DFT results

| Compound | Symmetry | Case | Theory | Remark | Result | lab value |
|---|---|---|---|---|---|---|
| K2Mg2SeS2 | C2/m | - | r2SCAN+rVV10 shifted to the HSE06 gap | - | energy at which direct absorption first reaches 1 per micrometre 3.93 eV; calculated excess of the optical onset over the energy gap 1.20 eV; energy at which direct absorption first reaches 10 per micrometre 4.55 eV; α_direct at λ = 589 nm 0.00 per μm; η_max of an ideal 0.5 μm thick solar cell (direct transitions only) 2.3 % | - |
| LaNi3Pt2 | P6/mmm | - | r2SCAN meta-GGA | - | electron occupation of the 5d subshell per platinum atom 9.0; occupied Pt 5d band center relative to the Fermi level -3.37 eV | - |
| Y2Rh4Sn3 | Cmce | - | r2SCAN meta-GGA | - | worst-axis resistivity scaling figure of merit ρ0 × λ 29.2 ×10⁻¹⁶ Ω m² | - |
| CsCr(SeO4)2 | P-3 | - | r2SCAN meta-GGA | - | electron effective mass mn* (density of states) 9.6 m₀; conduction band effective density of states Nc at 300 K 7.4e+20 per cm³; splitting between the lowest CB and the next like-spin CB 0.01 eV; mh* 17 m₀; hole DOS mass mdh 13 m₀; effective density of states in the valence band at 300 K 1.1e+21 per cm³ | - |
| Ca3AlN3 | P21/c | Al on the Ca site, Wyckoff site 4e at 0.35, 0.72, 0.8, growth conditions giving the lowest defect formation energy | r2SCAN with HSE06 band edges | further charges may be stable | defect formation energy ΔHD,q (q = +1, EF = EV) -0.45 eV; defect formation energy ΔHD,q (q = -1, EF = EV) 5.72 eV | - |
| orthorhombic lanthanum orthotantalate | - | - | r2SCAN meta-GGA | - | lowest zone-center optical phonon frequency (negative if imaginary) 54.43 cm-1; average electronic part of the relative permittivity 4.692; long-wavelength refractive index n∞ averaged over polarisation directions 2.166 | LaTaO4 (monoclinic P21/c): electronic permittivity = 4.63 (ceramic, 300 K, infrared reflectivity fit) |
| alpha-tungsten diphosphide | - | uniaxially strained by +3% along [100] | revTPSS | - | calculated electronic band gap 0.0 eV | unstrained WP2 (Cmc21): band gap = 0 eV (a metal, no gap) |
| LaPd5Sb2 | Immm | Mössbauer hyperfine parameters of 121Sb | r2SCAN meta-GGA | - | Sb isomer shift δ (vs. InSb) 1.61 mm/s; quadrupolar coupling constant at the Sb nucleus 5.26 mm/s; Vzz at the Sb nucleus -12.0 ×10²¹ V/m²; η of the EFG at Sb 0.85 | - |
| MnSn2Te4 | C2/m | at T = 300 K | r2SCAN+rVV10 | - | lattice thermal conductivity along the a axis 0.97 W/mK; lattice contribution to the b-axis thermal conductivity 1.3 W/mK; c-axis lattice thermal conductivity 0.88 W/mK | - |
| wurtz-stannite Ag2CdSiS4 | - | Si vacancy defect | HSE06 hybrid DFT | further charges may be stable | (2+/+) double donor level above the valence band 0.78 eV; (2+/+) double donor level below the conduction band 1.43 eV; (+/0) donor level above the valence band 0.87 eV; (+/0) donor level below the conduction band 1.33 eV; (0/2-) transition level above the valence band 1.14 eV; (0/2-) transition level below the conduction band 1.06 eV | - |
| TaMn2Fe5 | I4/mmm | - | r2SCAN meta-GGA | - | DOS at EF with SOC 0.64 per eV per atom; SOC-corrected cohesive energy 4.56 eV atom⁻¹ | - |
| TaPd | Pmma | - | DFT (PBEsol) | without LO-TO splitting | highest Γ-point phonon frequency 201 cm-1 | - |
| Y8Pd2Au | C2/m | - | r2SCAN meta-GGA | - | electron occupation of the 4d subshell per yttrium atom 2.0; occupied Y 4d band center relative to the Fermi level -1.35 eV; electron occupation of the 4d subshell per palladium atom 9.2; occupied Pd 4d band center relative to the Fermi level -3.42 eV; electron occupation of the 5d subshell per gold atom 9.5; occupied Au 5d band center relative to the Fermi level -5.03 eV | - |
| CaFeSiO4·H2O | Cc | - | r2SCAN+U | - | electron effective mass mn* (density of states) 0.70 m₀; conduction band effective density of states Nc at 300 K 1.5e+19 per cm³; splitting between the lowest CB and the next like-spin CB 0.76 eV; hole DOS mass mdh 24 m₀; effective density of states in the valence band at 300 K 3e+21 per cm³; valence-band separation Ev1 − Ev2 within the VBM spin channel 1.43 eV | - |
| Sm4Si2O7S3 | I41/amd | - | r2SCAN meta-GGA | - | Vzz at the Si nucleus -2.63 ×10²¹ V/m²; η of the EFG at Si 0.97 | - |
| Ge3O4 | P42/mbc | F at the O position, 8g site at (0.33, 0.83, 0.25) | r2SCAN with HSE06 band edges | - | E_ZPL (hole capture, initial charge -1) 1.68 eV; classical energy barrier for hole capture by multiphonon emission at charge -1 0.05 eV | - |